Q: What does r2SCAN give for the Au-Ag-In-Sn compound Au<sub>2</sub>AgIn<sub>2</sub>Sn (R3m)?
A: The unit-cell parameter a is 4.604 Å, the lattice parameter c is 22.62 Å, the mass per unit volume is 10.20 g/cm^3, the mean nearest-neighbour (NN) spacing is 2.787 Å, the shortest Sn–neighbor distance in the first coordination shell is 2.768 Å and the distance from tin to the furthest atom in its first coordination sphere is 3.322 Å.

Task: estimate the PBEsol result for the Mg-Cu compound Mg<sub>2</sub>Cu (Fddd).
Answer: unit-cell parameter a 5.225 Å, cell length b 8.917 Å and lattice parameter c 18.150 Å
In experiments on Mg2Cu (Fddd), a = 5.29, c = 18.33 Å (on the paper's own axes).

Task: estimate the r2SCAN result for Pb<sub>4</sub>SnSe<sub>4</sub>Te (Cm).
Answer: unit-cell parameter a 7.615 Å, cell length b 4.396 Å and lattice parameter c 18.12 Å

Q: What does r2SCAN give for the francium thallium tantalum oxide Fr<sub>2</sub>TlTaO<sub>4</sub> (Imm2)?
A: The unit-cell parameter a is 6.425 Å, the cell length b is 9.018 Å and the lattice parameter c is 7.097 Å.

Task: estimate the vdW-DF2 result for kagome CsTi<sub>3</sub>Bi<sub>5</sub>.
Answer: unit-cell parameter a 5.979 Å and lattice parameter c 10.008 Å

Q: What does r²SCAN+rVV10 give for GaScN2 (P-3m1)?
A: The unit-cell parameter a is 3.587 Å, the lattice parameter c is 8.746 Å, the mass per unit volume is 4.863 g/cm^3 and the mean nearest-neighbour (NN) spacing is 2.067 Å.

Q: What does r2SCAN give for Y<sub>8</sub>C<sub>3</sub>Se<sub>4</sub>O (R-3m)?
A: The unit-cell parameter a is 7.481 Å and the lattice parameter c is 19.54 Å.

Task: estimate the PBEsol result for yttrium disulfide (P2<sub>1</sub>/c).
Answer: unit-cell parameter a 7.817 Å, cell length b 3.842 Å, lattice parameter c 7.717 Å, mass per unit volume 4.386 g/cm^3, mean nearest-neighbour (NN) spacing 2.548 Å and ∠(a, c) of the conventional cell 90.03 deg
In the lab, YS2 (phase not stated) shows a density of 4.25 g/cm³.

Task: estimate the r2SCAN result for ZrCuSn (P63mc) (+0.5% biaxial strain in the (0001) plane).
Answer: unit-cell parameter a 4.477 Å, lattice parameter c 6.529 Å, mass per unit volume 8.016 g/cm^3, mean nearest-neighbour (NN) spacing 2.702 Å, shortest Cu–neighbor distance in the first coordination shell 2.626 Å and distance from copper to the furthest atom in its first coordination sphere 2.855 Å

Task: estimate the r²SCAN+D3(BJ) result for the hafnium zirconium titanium selenide HfZrTiSe<sub>6</sub> (P312) (at 1.5 GPa).
Answer: unit-cell parameter a 6.360 Å, lattice parameter c 5.975 Å, mass per unit volume 6.279 g/cm^3, mean nearest-neighbour (NN) spacing 2.588 Å, shortest Ti–neighbor distance in the first coordination shell 2.569 Å and distance from titanium to the furthest atom in its first coordination sphere 2.569 Å

Task: estimate the PBEsol result for a mercury-for-zinc substitution in Cr-Pd-Zn compound CrPd<sub>6</sub>Zn (Pmmm) (1 in 4).
Answer: unit-cell parameter a 3.860 Å, cell length b 3.862 Å, lattice parameter c 7.707 Å, average nearest-neighbor distance at the 12-coordinate dopant site 2.792 Å and ΔV<sub>atom</sub>/V<sub>atom</sub> 1.369 %

Q: What does r2SCAN give for eta2-AlCu (C2/m) (+0.75% biaxial strain in the (001) plane)?
A: The unit-cell parameter a is 12.06 Å, the cell length b is 4.099 Å, the lattice parameter c is 6.823 Å, the mass per unit volume is 5.444 g/cm^3, the mean nearest-neighbour (NN) spacing is 2.451 Å and the shortest Cu–neighbor distance in the first coordination shell is 2.390 Å.
When unstrained AlCu (η, C2/m) is measured, the density is 5.31 g/cm³.

Q: What does HSE06 give for the magnesium cadmium mercury telluride Mg<sub>2</sub>CdHgTe<sub>4</sub> (I-4) (-3% biaxial strain in the (001) plane)?
A: The unit-cell parameter a is 6.306 Å, the lattice parameter c is 13.55 Å, the mass per unit volume is 5.375 g/cm^3, the mean nearest-neighbour (NN) spacing is 2.786 Å, the shortest Mg–neighbor distance in the first coordination shell is 2.773 Å and the distance from magnesium to the furthest atom in its first coordination sphere is 2.774 Å.

Task: estimate the r2SCAN result for CdTl<sub>4</sub>P<sub>4</sub>Se (R3m).
Answer: unit-cell parameter a 4.282 Å, lattice parameter c 52.69 Å, mass per unit volume 6.743 g/cm^3, mean nearest-neighbour (NN) spacing 2.601 Å, shortest Cd–neighbor distance in the first coordination shell 2.530 Å and distance from cadmium to the furthest atom in its first coordination sphere 2.681 Å

Task: estimate the r2SCAN result for Cs3BiBr6 (Fm-3m).
Answer: unit-cell parameter a 12.43 Å, mass per unit volume 3.756 g/cm^3 and mean nearest-neighbour (NN) spacing 3.212 Å

Q: What does HSEsol give for InBr (Cmcm)?
A: The unit-cell parameter a is 4.476 Å, the cell length b is 12.175 Å and the lattice parameter c is 4.548 Å.
In experiments on it, a = 4.46, b = 12.39, c = 4.73 Å (diffraction, on the paper's own axes).